DFT results

* GeSe2 (P21/c): HSE06+D3 calculated min. direct gap 2.716 eV
* Al2B3N5 (R3m), -2.25% biaxial strain in the (0001) plane, other dimensions held: r2SCAN+D3(BJ) calculated min. direct gap 4.115 eV
* MgSr2B2O6 (C2/m): r2SCAN+D3(BJ)-ATM calculated min. direct gap 5.499 eV; vs experiment: optical gap = 7.21 eV (single crystal, UV cut-off edge in transmission)
* 1T-hafnium disulfide (P-3m1): QSGW calculated min. direct gap 3.220 eV
* La2LiO3H (Immm), (010) face, 3.7 Å film: N12-SX calculated min. direct gap 4.240 eV
* AlO (Imm2), -3% biaxial strain in the (010) plane, other dimensions held: vdW-DF2 calculated min. direct gap 2.991 eV
* RbBrF2 (R-3m): DFT (LDA) calculated min. direct gap 2.836 eV
* La2RbKO4 (P-6m2): hybrid DFT (HSE06) calculated min. direct gap 5.171 eV
* Ti3HfSi2C6 (P3m1): hybrid DFT (HSE06) calculated min. direct gap 1.535 eV
* FrAsN2 (Fd-3m): M08-SO calculated min. direct gap 4.004 eV
* Ga4C2SSe (I-4): HSE12s calculated min. direct gap 2.219 eV, directionally averaged hole effective mass (harmonic mean) 0.319 m0
* Be2RbF5 (C2), +1.5% shear strain between [010] and [100]: hybrid DFT (HSE06) calculated min. direct gap 9.619 eV
* niobium trisulfide-I, +1.6% biaxial strain in the (001) plane, other dimensions held: SCAN+rVV10 calculated min. direct gap 0.817 eV; vs experiment: unstrained NbS3 (type II, P21/m): band gap = 0.38 eV (Peierls gap 2Δ of the charge-density-wave state)
* Ba2Sc2O5 (C2/m): vdW-DF2 calculated min. direct gap 3.891 eV
* Ga2Ru (Fddd): GW (G0W0 from r2SCAN) calculated min. direct gap 1.464 eV
* GeZr2S3Se3 (P3m1): DFT (r2SCAN) calculated min. direct gap 1.041 eV
* palmierite-type Nb2Ba3O8, +0.5% biaxial strain in the (0001) plane: DFT (PBEsol) calculated min. direct gap 4.677 eV
* RbAsF4 (C2): DFT (LDA) calculated min. direct gap 4.708 eV
* ZnHgCd2SeTe3 (Pmm2): DFT (r2SCAN) calculated min. direct gap 0.688 eV
* TeSe3O8 (Pm), -1% uniaxial strain along [010]: HSE06+D3(BJ) calculated min. direct gap 4.804 eV, median photon energy of the optical transitions 8.142 eV
* ZnCuAgGeTe4 (I-4), +1.5% biaxial strain in the (001) plane: hybrid DFT (HSE06) (remark: doubtful) calculated min. direct gap 0.390 eV
* Mg8SeTe7 (Pmm2): DFT (LDA) calculated min. direct gap 1.999 eV
* K4AuHCl2 (P2/m): r2SCAN+D3(BJ)-ATM calculated min. direct gap 2.970 eV
* Pb2Cd6S7Se (P3m1): TASK calculated min. direct gap 2.261 eV
* indium monoselenide (C2/m): HSE06+D3(BJ) calculated min. direct gap 1.296 eV; vs experiment: InSe (layered): smallest direct gap = 1.42 eV (optical)
* ZrPbSi2O7 (C2): hybrid DFT (HSE06) calculated min. direct gap 4.966 eV
* GST124 (R3m), +2% biaxial strain in the (0001) plane, other dimensions held: HSE12s calculated min. direct gap 0.405 eV
* Cd5Hg2S7 (R3m): hybrid DFT (HSE06) calculated min. direct gap 1.382 eV
* Zn3BeS2Se2 (R3m): hybrid DFT (HSE06) calculated min. direct gap 2.987 eV
* LiLa2CuO2S2 (P-4m2): HSE12s calculated min. direct gap 3.504 eV, directionally averaged hole effective mass (harmonic mean) 0.758 m0
* zinc sulfide (P6_3mc), +2% biaxial strain in the (0001) plane: hybrid DFT (HSE06) calculated min. direct gap 3.142 eV; vs experiment: unstrained ZnS (β, F-43m): band gap = 3.6 eV (0 K)
* Ga2ZnSiN4 (Pmm2): DFT (PBEsol) calculated min. direct gap 1.126 eV